DFT results

When Al4Pt3CoY2 (P-4m2) is calculated with r2SCAN, the ΔE_hull is 67 meV per atom, the cohesion energy is 5.46 eV/atom, the DOS(EF) is 0.61 per eV per atom, the bare linear specific-heat coefficient γb is 14.3 mJ/(mol K²), the calculated density is 8.62 g cm⁻³ and the formation enthalpy with spin-orbit coupling is -1.015 eV/atom.
When amorphous Fe28Zr72 alloy is calculated with r2SCAN (remark: a learned potential made the glass), the S_vib at T = 300 K is 4.65 k_B per atom and the phonon zero-point energy is 25.4 meV per atom.
We ran r2SCAN+DMFT at 600 K with a fixed double counting on Ti8C (Fm-3m) (double counting: fixed, bands: r2scan, kelvin: 600) and found that its magnetic-ion contribution to the states at the poorer edge of the DMFT gap (0 if there is no gap or a wide band sets it) is 0.00 % and its electronic heat capacity coefficient by DMFT is 24.3 mJ/(mol K²).
When FeScC2 (Amm2) is calculated with PBEsol+DMFT, the Sommerfeld coefficient γ is 13.212 mJ/(mol K²).
When B2S3 (boron sulfide) (P1) is calculated with r2SCAN, harmonic, at constant volume, the r2SCAN harmonic phonon heat capacity at 298 K is 86.5 J/(mol K). In the lab, B2S3 (phase not stated) shows a heat capacity of 111.7 J/(mol K) (298 K).
We ran r2SCAN on Rh4Mg9Sc11 (Cmmm) and found that its ΔE_hull is 8 meV per atom, its cohesion energy is 3.77 eV/atom, its DOS(EF) is 0.79 per eV per atom, its bare linear specific-heat coefficient γb is 44.6 mJ/(mol K²) and its calculated density is 3.68 g cm⁻³.
When Ru2Co4Cu (R3m) is calculated with PBEsol+DMFT, the Sommerfeld coefficient γ is 56.259 mJ/(mol K²).
When RhAl3 (Cmcm) is calculated with PBEsol+DMFT, the Sommerfeld coefficient γ is 1.688 mJ/(mol K²).
We ran r2SCAN on Ir2ZnS4 (Fd-3m) and found that its Cv (T = 50 K) is 28.0 J/(mol K), its Cv (T = 100 K) is 74.2 J/(mol K), its Cv (T = 200 K) is 130.9 J/(mol K), its Cv (T = 298 K) is 151.9 J/(mol K), its Cv (T = 600 K) is 168.7 J/(mol K) and its Cv (T = 1000 K) is 172.2 J/(mol K).
We ran r2SCAN on Sc3TiCo2 (Cmcm) and found that its ΔE_hull is 117 meV per atom, its cohesion energy is 4.50 eV/atom, its DOS(EF) is 0.66 per eV per atom, its bare linear specific-heat coefficient γb is 9.30 mJ/(mol K²) and its calculated density is 4.71 g cm⁻³.
We ran r2SCAN on NbTaSc2Ge2 (P-4m2) and found that its ΔE_hull is 0.0 meV per atom, its cohesion energy is 5.73 eV/atom, its DOS(EF) is 0.43 per eV per atom, its bare linear specific-heat coefficient γb is 6.12 mJ/(mol K²), its calculated density is 7.42 g cm⁻³ and its formation enthalpy with spin-orbit coupling is -0.694 eV/atom.
When Hf2IrNi3 (R-3m) is calculated with PBEsol+DMFT, the Sommerfeld coefficient γ is 11.442 mJ/(mol K²).
When NbTa3Co7Cu (P3m1) is calculated with PBEsol+DMFT, the Sommerfeld coefficient γ is 64.84 mJ/(mol K²).
When Ni4BC (P4/mmm) (lattice fixed to that of Ag4BC) is calculated with PBEsol+DMFT, the Sommerfeld coefficient γ is 12.060 mJ/(mol K²).
We ran r2SCAN on SrPd2P2 (I4/mmm) and found that its ΔE_hull is 6 meV per atom, its cohesion energy is 4.26 eV/atom, its DOS(EF) is 0.36 per eV per atom, its bare linear specific-heat coefficient γb is 4.25 mJ/(mol K²) and its calculated density is 6.82 g cm⁻³. In the lab, SrPd2P2 (I4/mmm) shows a Sommerfeld coefficient of 6.15 mJ/(mol K²) (by low-temperature heat capacity, on a single crystal).
We ran r2SCAN on Ru5Ta2As (Pbam) and found that its ΔE_hull is 0.0 meV per atom, its cohesion energy is 6.69 eV/atom, its DOS(EF) is 0.34 per eV per atom, its bare linear specific-heat coefficient γb is 6.40 mJ/(mol K²), its calculated density is 13.45 g cm⁻³ and its formation enthalpy with spin-orbit coupling is -0.408 eV/atom.
When Al2Ag2SeS3 (C2) is calculated with r2SCAN, the orientation-averaged linear thermal expansion coefficient αL(300 K) is 5.915 10⁻⁶/K, the Grüneisen coefficient at a temperature of 300 K is 0.711, the heat capacity at constant pressure (300 K) is 178.24 J/(mol K) and the 298.15 K entropy is 262.96 J/(mol K).
We ran r2SCAN+rVV10 on Ba3Si2P4 (C2/c) and found that its vibrational entropy S_vib at T = 50 K is 40.5 J/(mol K), its vibrational entropy S_vib at T = 100 K is 107.1 J/(mol K), its vibrational entropy S_vib at T = 200 K is 215.1 J/(mol K), its vibrational entropy S_vib at T = 298 K is 292.5 J/(mol K), its vibrational entropy S_vib at T = 600 K is 440.1 J/(mol K) and its vibrational entropy S_vib at T = 1000 K is 553.5 J/(mol K).
We ran PBEsol+DMFT on AuNi4 (C2/m) and found that its Sommerfeld coefficient γ is 133.85 mJ/(mol K²).
When Na3TaF8 (C2/c) is calculated with r2SCAN, the Cv (T = 50 K) is 52 J/(mol K), the Cv (T = 100 K) is 121 J/(mol K), the Cv (T = 200 K) is 212 J/(mol K), the Cv (T = 298 K) is 252 J/(mol K), the Cv (T = 600 K) is 286 J/(mol K) and the Cv (T = 1000 K) is 294 J/(mol K).
We ran r2SCAN on Al4AgCu3Y2 (P-4m2) and found that its ΔE_hull is 50 meV per atom, its cohesion energy is 4.14 eV/atom, its DOS(EF) is 0.44 per eV per atom, its bare linear specific-heat coefficient γb is 10.3 mJ/(mol K²) and its calculated density is 5.48 g cm⁻³.
We ran r2SCAN on MgPt2Al (P4/mmm) and found that its ΔE_hull is 0.0 meV per atom, its cohesion energy is 5.19 eV/atom, its DOS(EF) is 0.24 per eV per atom, its bare linear specific-heat coefficient γb is 2.28 mJ/(mol K²), its calculated density is 12.24 g cm⁻³ and its formation enthalpy with spin-orbit coupling is -0.995 eV/atom.
When Sn5Ag3Sr2 (Ibam) is calculated with r2SCAN, the ΔE_hull is 14 meV per atom, the cohesion energy is 3.21 eV/atom, the DOS(EF) is 0.22 per eV per atom, the bare linear specific-heat coefficient γb is 5.3 mJ/(mol K²), the calculated density is 6.84 g cm⁻³ and the formation enthalpy with spin-orbit coupling is -0.363 eV/atom.
We ran r2SCAN on AlAu2MgBa (I-4m2) and found that its ΔE_hull is 18 meV per atom, its cohesion energy is 3.49 eV/atom, its DOS(EF) is 0.47 per eV per atom, its bare linear specific-heat coefficient γb is 5.55 mJ/(mol K²), its calculated density is 8.03 g cm⁻³ and its formation enthalpy with spin-orbit coupling is -0.673 eV/atom.
When FeRuSi2 (P4/mmm) is calculated with PET-OMAD-S (machine-learned potential), the orientation-averaged linear thermal expansion coefficient αL(300 K) is 9.684 10⁻⁶/K, the Grüneisen coefficient at a temperature of 300 K is 2.223, the heat capacity at constant pressure (300 K) is 89.00 J/(mol K) and the 298.15 K entropy is 92.56 J/(mol K).
We ran PBEsol+DMFT on GdNiSn (P63/mmc) and found that its Sommerfeld coefficient γ is 4.944 mJ/(mol K²).
When SrZn2Sn2 (P21/m) is calculated with r2SCAN, the ΔE_hull is 0.0 meV per atom, the cohesion energy is 2.65 eV/atom, the DOS(EF) is 0.18 per eV per atom, the bare linear specific-heat coefficient γb is 2.10 mJ/(mol K²), the calculated density is 6.23 g cm⁻³ and the formation enthalpy with spin-orbit coupling is -0.401 eV/atom.
When wolframite-type gallium niobate (GaNbO4) is calculated with r2SCAN, the Cv (T = 50 K) is 10.8 J/(mol K), the Cv (T = 100 K) is 38.4 J/(mol K), the Cv (T = 200 K) is 85.2 J/(mol K), the Cv (T = 298 K) is 111.0 J/(mol K), the Cv (T = 600 K) is 137.4 J/(mol K) and the Cv (T = 1000 K) is 145.2 J/(mol K).
We ran r2SCAN on In3ZnLa3 (C2/m) and found that its ΔE_hull is 31 meV per atom, its cohesion energy is 3.53 eV/atom, its DOS(EF) is 0.56 per eV per atom, its bare linear specific-heat coefficient γb is 9.31 mJ/(mol K²) and its calculated density is 6.59 g cm⁻³.
We ran PBEsol on NaCaP (P-62m) and found that its lowest zone-center optical phonon frequency (negative if imaginary) is 130.3 1/cm, its orientation-averaged linear thermal expansion coefficient αL(300 K) is 18.90 10⁻⁶/K, its basal-plane linear expansion coefficient α⊥ at 300 K is 18.57 10⁻⁶/K, its αc at 300 K is 19.55 10⁻⁶/K, its Grüneisen coefficient at a temperature of 300 K is 1.476 and its heat capacity at constant pressure (300 K) is 71.61 J/(mol K).
When CaSrO2 (I41/amd) is calculated with r2SCAN, the vibrational entropy S_vib at T = 50 K is 4.4 J/(mol K), the vibrational entropy S_vib at T = 100 K is 22.8 J/(mol K), the vibrational entropy S_vib at T = 200 K is 64.4 J/(mol K), the vibrational entropy S_vib at T = 298 K is 96.8 J/(mol K), the vibrational entropy S_vib at T = 600 K is 161.6 J/(mol K) and the vibrational entropy S_vib at T = 1000 K is 211.6 J/(mol K).
When the (10-10) surface plane of Ni3Mg2As (P63/mmc) (4.3 Å thin film) is calculated with PBEsol+DMFT, the Sommerfeld coefficient γ is 16.152 mJ/(mol K²).